Within r2SCAN+rVV10, Ca3BiN [P63/mmc, no. 194] (temp. 600 K) is found to have a lattice thermal conductivity within one 100 nm grain (a) of 1.1 W/(m K), a lattice thermal conductivity within one 100 nm grain (b) of 1.1 W/(m K) and a lattice thermal conductivity within one 100 nm grain (c) of 5.1 W/(m K).
HfNiPd [Amm2, no. 38] was studied in DFT-r2SCAN, where its absorption of a small sphere in water (400 to 700 nm) equals 13 μm²/μm³ and its absorption of a small sphere in water (700 to 1350 nm) equals 5.0 μm²/μm³.
Within DFT-r2SCAN, pyrite-type OsSe2 is found to have an energy of formation of -0.3 eV/atom. In experiments on OsSe2 (Pa-3), the formation enthalpy is -136 kJ/mol (powder, 298 K, torsion effusion decomposition pressures).
Within HSE06+SOC, mobile electrons in Ag3InAl2Se6 [I-4, no. 82] is found to have a Seebeck coefficient at 900 K (doping 1e+18 per cm³) of -403 μV/K, a Seebeck coefficient at 900 K (doping 1e+19 per cm³) of -213 μV/K and a Seebeck coefficient at 900 K (doping 1e+20 per cm³) of -68 μV/K.